niobium manganese silicide (NbMnSi) (P6̄2m), j: 0.66, double counting: fixed, kelvin: 600 by PBEsol+DMFT at 600 K with J = 0.66 eV and a fixed double counting -> minimum of the magnetic-ion character at the VBM and at the CBM (DMFT, 0 if gapless or if the gap is set by a wide band) 0.0 %
strontium niobium selenide (SrNb₂Se₄) (Pmn2₁) by r²SCAN+rVV10, an upper bound -> polar well depth -4.3 meV/atom, ferroelectric switching barrier 32.3 meV/atom
ZrBC (Cmcm) by r²SCAN -> calculated band-gap energy 0.00 eV
Si₂C₃ (I4̄m2), -2.4% uniaxial strain along [001] by GFN1-xTB (tight binding) (remark: doubtful) -> hole effective mass (harmonic mean over directions) 1.043 mₑ
rubidium rhenium chloride (Rb₂ReCl₆) (Fm3̄m) by r²SCAN+rVV10 -> density 3.92 g cm⁻³, energy relative to competing phases -121 meV/atom, E_coh per atom 3.62 eV atom⁻¹
FeCsGeO₄ (P6₃) by r²SCAN+U -> density 4.25 g cm⁻³
lanthanum rhodium silicide (LaRh₂Si₂) (I4/mmm) by r²SCAN -> E_f -1.13 eV atom⁻¹
face-centered tetragonal indium, +0.5% biaxial strain in the (110) plane by PBE+D4 -> electronic density of states near the Fermi level (within about 0.2 eV) 0.453 states/eV per atom, Fermi velocity averaged over the Fermi surface 14.87 10⁵ m/s, isotropically averaged Drude plasma energy 10.46 eV, orientationally averaged ρλ figure of merit 7.197 10⁻¹⁶ Ω m², average in-plane stress (tensile positive) 0.349 GPa; vs measured: unstrained In (I4/mmm): plasma energy = 10.9 eV (unrestricted Drude plus two-Lorentz fit)
lanthanum uranium oxide (LaUO₄) (C2/c) by PBE -> net spin moment 0.17 μB/atom
Nb₆Mo₃O₃₈Se₆ (C2) by DD-RSH-CAM -> calculated band gap energy E_g from DD-RSH-CAM 5.50 eV
Mg2GeO4 (Fd-3m) by r²SCAN -> density 4.39 g cm⁻³, E_coh per atom 5.23 eV atom⁻¹; vs measured: density = 4.389 g/cm³ (spinel, single crystal, 298 K)
FeAl (iron monoaluminide) (P4/mmm), double counting: fixed, kelvin: 600 by PBEsol+DMFT at 600 K with a fixed double counting -> minimum of the magnetic-ion character at the VBM and at the CBM (DMFT, 0 if gapless or if the gap is set by a wide band) 0.0 %
Ti-W-Ru-Cu compound TiWRuCu (P4mm) by r²SCAN -> electronic density of states near the Fermi level (within about 0.2 eV) 0.393 states/eV per atom, Fermi velocity averaged over the Fermi surface 4.096 10⁵ m/s, isotropically averaged Drude plasma energy 3.639 eV, intraband plasma frequency ω_p (E ∥ ab) 4.165 eV, intraband plasma energy for polarisation parallel to the c axis 2.243 eV, orientationally averaged ρλ figure of merit 17.15 10⁻¹⁶ Ω m²
BiTeI (P3m1) by vdW-DF3-opt2 -> net spin moment 0.00 μB/atom
lanthanum magnesium iodide (LaMg₂I₇) (P2₁/m) by derived from a calculation of effective masses (r²SCAN on HSE06+D3's structure, without spin-orbit coupling) -> minimum in-plane m_e* (r2SCAN) 0.83 mₑ, largest-to-smallest conduction-band effective mass ratio in the layer plane from r2SCAN 5.0
La2Co3O2Se4 (P-4m2), double counting: following, kelvin: 600 by PBEsol+DMFT at 600 K -> minimum of the magnetic-ion character at the VBM and at the CBM (DMFT, 0 if gapless or if the gap is set by a wide band) 52 %
PtPdTe4 (P2/m) by PBE -> electronic density of states near the Fermi level (within about 0.4 eV) 0.430 states/eV per atom
lanthanum iodide (LaI₅) (P2₁2₁2) by r²SCAN+rVV10 -> density 5.13 g cm⁻³, E_coh per atom 3.07 eV atom⁻¹
cadmium manganese iridium oxide (CdMnIrO₆) (P3̄1c) by r²SCAN -> density 7.20 g cm⁻³, E_coh per atom 4.45 eV atom⁻¹
BaLa2Ti3O10 (Cmcm) by r²SCAN -> ε_∞ 4.99, lowest optical phonon frequency 63 cm-1, highest optical phonon frequency for q → 0 including the nonanalytic term 880 cm-1
Mg₃SeO₆ (R3) by r²SCAN -> density 4.18 g cm⁻³, energy relative to competing phases 51 meV/atom, E_coh per atom 4.55 eV atom⁻¹
Fe2SnS4 (Cmmm) by r²SCAN -> calculated band-gap energy 0.00 eV
LaPO4 (P6422) by r²SCAN -> net spin moment 0.00 μB/atom
SrMoO₄ (strontium molybdate) (P4̄) by r²SCAN -> density 4.56 g cm⁻³, energy relative to competing phases 33 meV/atom, E_coh per atom 5.87 eV atom⁻¹; vs measured: SrMoO4 (I41/a): density = 4.662 g/cm³ (298 K)
Ga₂SbP (P4̄m2) by r²SCAN+D4 -> calculated band-gap energy 0.51 eV
Li-Mg-Hg compound LiMg₂Hg₂ (P4/mbm) by r²SCAN -> average volume per atom 21.3 Å3/atom
Li₂HCl (P4/mbm) by PBEsol -> hole effective mass (harmonic mean over directions) 0.702 mₑ
ZrNBr (zirconium nitride bromide), free-standing 2D crystal, two layers, turned 180°, Br over Br by PBE+D3(BJ) -> interlayer binding energy E_b of the two sheets 0.232 J/m²
Ce2Ir5B2 (R-3m) by r²SCAN -> E_f -0.81 eV atom⁻¹
Y-Cu-Sn compound YCuSn (P6₃/mmc) by r²SCAN -> average volume per atom 21.7 Å3/atom
BiGeNbO₆ (P312) by r²SCAN+rVV10 -> E_f -2.14 eV atom⁻¹
alpha-tin, -1% uniaxial strain along [111] by GFN1-xTB (tight binding) -> average volume per atom 34.3 Å3/atom; vs measured: unstrained Sn (Fd-3m): volume = 34.19 Å³/atom (diffraction)